Simulation summary

beta-ZrSi (+1% (010) biaxial strain) was studied in PBEsol (remark: doubtful), where its mean Fermi velocity equals 4.569 10⁵ m/s.
La2CuGaAl6 (P4mm) was studied in r2SCAN, where its nearest neighbours (Cu–Al) equals 2.43 Å, its nearest neighbours (Ga–Al) equals 2.51 Å and its nearest neighbours (La–Al) equals 3.23 Å.
Within r²SCAN+rVV10, BaLaPdS3 (Cmcm) is found to have a reflectance (450 nm) of 22 %, a reflectance (550 nm) of 18 %, a reflectance (633 nm) of 18 % and a reflectance (650 nm) of 17 %.
Ti4V2Mo5 (P-1) was studied in r2SCAN, where its mean Bader charge (Ti) equals 0.94 e, its mean Bader charge (V) equals 0.13 e and its mean Bader charge (Mo) equals -0.80 e.
CsAmS2 (R-3m) was studied in r²SCAN+rVV10, where its states at the Fermi level per eV per atom of its element (Am 6d) equals 0.041, its states at the Fermi level per eV per atom of its element (Am 5f) equals 1.74 and its states at the Fermi level per eV per atom of its element (S 3p) equals 0.24.
Within r2SCAN, Sr3Zn2Al9 (Immm) is found to have a resistivity times mean free path along worst axis of 21.6 ×10⁻¹⁶ Ω m².
ilmenite-type NiTiO3 was studied in r²SCAN+U, where its Neel temperature equals 13 K, its mean field temperature equals 16 K, its Curie Weiss temperature equals -1.0 K, its magnon bandwidth equals 4.6 meV and its fastest magnon speed equals 1.3 km/s. As measured, it has a Néel temperature of 23.2 K (ilmenite), a Curie-Weiss temperature of -13 K (ilmenite, dc susceptibility) and a highest magnon energy of 3.7 meV (at 2.4 K, by inelastic neutron scattering, on a single crystal).
Within PET-MAD-S 1.6 (machine-learned potential), Na2HgSnS2Te2 (Fmm2) (remark: without LO-TO splitting) is found to have a highest zone-center phonon of 311 cm-1.